Calculated properties

Experiment gives CsNaS (P4/nmm) a volume of 30.43 Å³/atom (diffraction). CsNaS (P4/nmm, No. 129) was studied in PBEsol, where its atomic volume equals 29.3 Å³ per atom.
Experimentally, CaF2 (Fm-3m) at ambient pressure has a band gap of 12.2 eV. Within RPBE+D3, CaF2 (Fm-3m) (at 4 GPa) is found to have a theoretical energy gap of 8.10 eV.
Within r²SCAN+rVV10, CsHg2AuI6 (P1, No. 1) is found to have a net magnetic moment μ of 0.00 μ_B/atom.
Within r²SCAN+rVV10, ilmenite-type TiSnO3 (R-3) is found to have a calculated density of 4.69 g cm⁻³, a decomposition energy (negative if stable) of 27 meV/atom and a cohesive energy (E_coh) of 5.97 eV per atom.
Cs3BaF5 (P2/m) was studied in r2SCAN, where its net magnetic moment μ equals 0.00 μ_B/atom.
Within PBEsol, zinc blende cadmium sulphide (biaxially strained by +4.5% in the (001) plane, cell otherwise fixed) is found to have a lowest zone-center optical phonon frequency (negative if imaginary) of 192.9 cm⁻¹.
Within r2SCAN, Os6GaB3 (P6_3/mmc, No. 194) is found to have an elastic shear modulus of 163 GPa and a Young modulus of 422 GPa.
Within PET-MAD-S 1.6 (machine-learned potential), TiWAl2 (P4/mmm, No. 123) (remark: without LO-TO splitting) is found to have an ω_max(Γ) of 330 cm⁻¹.
Within optB88-vdW, a sheet of HfZrS4 (P2/m) (3 layers) is found to have a cleavage energy E_cl of 0.42 J/m².
Within rev-vdW-DF2, Si2CSn (Fmm2, No. 42) is found to have a lowest zone-center optical phonon frequency (negative if imaginary) of 138.6 cm⁻¹.
MnTaAsO2 (Cmcm, No. 63) was studied in r2SCAN, where its E_f equals -1.81 eV per atom.
Within r²SCAN, averaged at 300 K, ScSn2SbO8 (P2) is found to have a direction-averaged hole mass of 6.30 m0.
Within r2SCAN, RbFeMo2O8 (rubidium iron molybdate) (P-3m1, No. 164) is found to have a calculated density of 3.65 g cm⁻³, a decomposition energy (negative if stable) of -6 meV/atom and a cohesive energy (E_coh) of 5.37 eV per atom.
LaBi2TaO7 (Imma) was studied in r2SCAN, where its calculated density equals 8.57 g cm⁻³, its decomposition energy (negative if stable) equals 80 meV/atom and its cohesive energy (E_coh) equals 5.73 eV per atom.
Within r2SCAN, neutral C_i in TiPdGe (P31m, No. 157) (cell size N_atoms = 27) is found to have a near-Fermi-level density of states (DOS, window half-width ≈ 0.4 eV) of 0.534 states/eV per atom.
LiAgCl2 (P4/mmm) was studied in PBE, where its directionally averaged hole effective mass (harmonic mean) equals 0.710 m0 and its energy relative to the composition-weighted average of AgCl and LiCl in their Fm-3m forms equals 32.75 meV/atom.